Computed values

AgNi2VS4 (silver nickel vanadium sulfide) (P-42m, No. 111), +2.4% strain along [110], no Poisson relaxation by MACE-MPA-0 (machine-learned potential) => strain energy Es 2.204 meV/atom, σ (uniaxial, tension positive) 1.437 GPa
ScMg3Pd3 intermetallic (R3m, No. 160) by r2SCAN => unscreened Drude plasma frequency ħω_p 4.31 eV, lowest principal unscreened plasma frequency 4.22 eV, lowest plasmon excitation energy 9.18 eV, plasmonic FOM (−Re ε/Im ε) at 633 nm 1.1, fraction of incident sunlight absorbed by an opaque specimen 32 %, visible light transmission (VLT) through a 10 nm film 36 %
In2(CN2)3 (R-3c), (01-12) surface by r2SCAN+rVV10 => E_vac − E_VBM 6.6 eV
YNMO (Y2NiMnO6) (C2/m, No. 12) by r2SCAN+U => net magnetization 0.5 Bohr magnetons per atom [experiment: Y2NiMnO6 (P21/c): saturation moment per atom 0.485 μB (polycrystal, magnetisation at 5 K and 5 T)]
Ni2Pd4CuAu intermetallic (P4/mmm, No. 123), double counting: fixed, bands: pbesol, kelvin: 600 by PBEsol+DMFT at 600 K with a fixed double counting => smaller of the magnetic-ion shares of the valence and conduction band edge states in DMFT, taken as 0 when no gap exists or a wide band sets it 0.00 %
Cs2RbMn2Br7 (cesium rubidium manganese bromide) (I4/mmm, No. 139) by r2SCAN+U+rVV10 => average QTAIM atomic volume of Cs 38.7 Å^3, average QTAIM atomic volume of Rb 29.0 Å^3, average QTAIM atomic volume of Mn 12.1 Å^3, average QTAIM atomic volume of Br 37.7 Å^3
MoNi3 intermetallic (Pm-3m, No. 221) by r2SCAN (remark: doubtful: it includes the strain energy of another functional's geometry) => formation energy from the elements 0.1 eV atom⁻¹
Mg4ZnSn (R-3m) by r2SCAN => zinc 3d density of states at the Fermi energy per eV per zinc atom 0.002, tin 5s density of states at the Fermi energy per eV per tin atom 0.023, tin 5p density of states at the Fermi energy per eV per tin atom 0.52
Ba2WMoO6 (Fm-3m), at 10 GPa by PBEsol => lattice parameter along the a axis 7.920 Å, ρ_calc 8.696 g/cm³, average distance from each atom to its closest neighbor 2.134 Å, average of the 6 shortest interatomic distances from the W site 1.963 Å
LaIrAs2 (lanthanum iridium arsenide) (R-3m, No. 166) by r2SCAN => EFG tensor eigenvalue Vzz for La 5.71 ×10²¹ V/m², asymmetry parameter of the electric field gradient at La 0.00, La quadrupolar coupling constant CQ (absolute value) 28.4 MHz, highest ν_NQR(La) 6.09 MHz, EFG tensor eigenvalue Vzz for As -1.87 ×10²¹ V/m², asymmetry parameter of the electric field gradient at As 0.00
Ti4AuIn intermetallic (Cmmm, No. 65) by r2SCAN => ħω_p 3.23 eV, root mean square (RMS) electron velocity on the Fermi surface 3.35 ×10⁵ m/s, interconnect figure of merit ρλ 17.6 ×10⁻¹⁶ Ω m², minimum plasma energy ħω_p 3.15 eV, largest principal plasma frequency 3.32 eV, resistivity–mean free path product along the best axis 15.5 ×10⁻¹⁶ Ω m²
GeSi5 (P-3m1, No. 164) by LDA => computed electronic band gap 0.3 eV